1. tetragonal CoFe2NZn [P4/mmm]: r2SCAN orbital-resolved DOS at EF for Fe 3d (eV⁻¹ per Fe atom) 0.81, orbital-resolved DOS at EF for Co 3d (eV⁻¹ per Co atom) 0.71, orbital-resolved DOS at EF for Zn 3d (eV⁻¹ per Zn atom) 0.015, orbital-resolved DOS at EF for N 2p (eV⁻¹ per N atom) 0.10
2. Li4(O2)3 [Cc], (11-1) surface, ending in O over LiO2: r2SCAN work function Φ 4.84 eV
3. orthorhombic F5MoN2 [Immm]: r²SCAN+U+rVV10 11 component of the elastic stiffness tensor in Voigt notation 175 GPa, 12 component of the elastic stiffness tensor in Voigt notation 6.4 GPa, 13 component of the elastic stiffness tensor in Voigt notation 5.0 GPa, 22 component of the elastic stiffness tensor in Voigt notation 15.3 GPa, 23 component of the elastic stiffness tensor in Voigt notation 3.3 GPa, 33 component of the elastic stiffness tensor in Voigt notation 18.2 GPa
4. tetragonal InSnSr2 [P4/mmm]: r2SCAN orbital-resolved DOS at EF for Sr 4d (eV⁻¹ per Sr atom) 0.30, orbital-resolved DOS at EF for In 5s (eV⁻¹ per In atom) 0.042, orbital-resolved DOS at EF for In 5p (eV⁻¹ per In atom) 0.57, orbital-resolved DOS at EF for Sn 5s (eV⁻¹ per Sn atom) 0.035, orbital-resolved DOS at EF for Sn 5p (eV⁻¹ per Sn atom) 0.43
5. triclinic Na2Cu2Si4O11·2H2O [P-1]: r²SCAN+U mean atomic volume 10.8 Å³/atom [experiment: volume 10.85 Å³/atom (293 K, diffraction)]
6. monoclinic As2BaHfO8 [C2/m]: r²SCAN0 calculated minimum vertical band gap 7.278 eV
7. In2S2Te [I41md]: PET-MAD-S 1.6 (machine-learned potential) softest optical mode frequency at q = 0 (negative if unstable) 35.86 cm^-1, average lattice thermal conductivity at 300 K 1.409 W m-1 K-1, κph(300 K) perpendicular to the c axis 1.374 W m-1 K-1, κph ∥ c at 300 K 1.480 W m-1 K-1, mean κ_lat of the monoisotopic crystal at T = 300 K 1.415 W m-1 K-1
8. tetragonal Br2F4Rb2Rh [I4/mmm]: r²SCAN shifted to the HSE06 gap ordinary refractive index at 589 nm 1.73, c-axis refractive index at 589 nm 2.21
9. CuIn2S2Se2 [C2], neutral S vacancy, 35-atom cell: HSE03 near-Fermi-level density of states (DOS, window half-width ≈ 0.4 eV) 0.487 states/eV per atom
10. wadsleyite (Mg2O4Si): r²SCAN shifted to the HSE06 gap refractive index n along [100] at λ = 589 nm 1.67, refractive index nb at 589 nm 1.68, c-axis refractive index at 589 nm 1.67 [experiment: refractive index 1.702 (β, polycrystal, at 589 nm, mean index, very fine-grained pseudo-isotropic sample), refractive index 1.702 (beta, mean index of birefringent phase)]
11. tetragonal BaPtSi3 [I4mm]: r2SCAN reflectance dip wavelength 530 nm, reflectance R(λ_dip) 42 %
12. Ti5Si3 on H-terminated diamond(111): r2SCAN γ_int 0.85 J/m²
13. cubic CrRb3Se4 [I-43m]: N12 formation energy per atom -0.74 eV atom⁻¹
14. hexagonal AsPtSm [P63/mmc]: r2SCAN formation energy per atom -1.41 eV atom⁻¹
15. MnSnN2 [I-42d]: PET-OMat-S (machine-learned potential) (remark: not the ground state) softest optical mode frequency at q = 0 (negative if unstable) 132.6 cm^-1
16. orthorhombic Ir2Ti [Cmmm]: rSCAN (remark: doubtful: it includes the strain energy of another functional's geometry) formation energy per atom -0.86 eV atom⁻¹
17. cubic InMg3N [Pm-3m]: r2SCAN real permittivity ε′ at 633 nm -11, Im(ε) at 633 nm 10
18. trigonal NbScTe3 [P3m1]: r²SCAN+rVV10 calculated bandgap energy 0.11 eV
19. triclinic Br6PbTiTl [P1]: r²SCAN+U+rVV10 distance between the nearest titanium and bromine atoms 2.53 angstrom, distance between the nearest lead and bromine atoms 2.93 angstrom, distance between the nearest thallium and bromine atoms 3.22 angstrom
20. monoclinic LaO4Sb [P21/c], Sb self-interstitial (Sb(i)), optimal growth conditions for forming the defect: r²SCAN with HSE06 band edges (remark: further charges may be stable) defect formation energy with EF halfway between the VBM and CBM 2.21 eV
21. 4H-SZn [P63mc], under uniaxial strain of +2.4% in the [11-20] direction: PET-OMat-S (machine-learned potential) average lattice thermal conductivity at 300 K 23.08 W m-1 K-1, κph(300 K) perpendicular to the c axis 24.00 W m-1 K-1, κph ∥ c at 300 K 21.23 W m-1 K-1, mean κ_lat of the monoisotopic crystal at T = 300 K 24.54 W m-1 K-1 [experiment: unstrained SZn (phase not stated): thermal conductivity 27 W/(m K) (polycrystal, CVD, multispectral grade); unstrained SZn (wurtzite, P63mc): thermal conductivity 27 W/(m K) (in the basal plane); unstrained SZn (zincblende, F-43m): thermal conductivity 0.264 W/(cm K), or 26.4 W/(m K) (273 K)]
22. tetragonal SiTa2 [I4/mcm]: r2SCAN (remark: metallic, and in good metals electrons carry most of the heat) electronic thermal conductivity from the Wiedemann–Franz law at 300 K 21 W m-1 K-1, B/G ratio 1.85, compressional wave velocity 5.41 km/s, shear sound velocity 3.03 km/s, average elastic wave velocity vm 3.37 km/s, ΘD 399 K, theoretical minimum κL 1.0 W m-1 K-1
23. rhombohedral Cd5S4Se [R3m], 4 GPa: PET-OMat-S (machine-learned potential) softest optical mode frequency at q = 0 (negative if unstable) 23.49 cm^-1
24. Sr5As3H [P63/mcm]: r²SCAN+rVV10 effective mass of electrons 0.80 m_0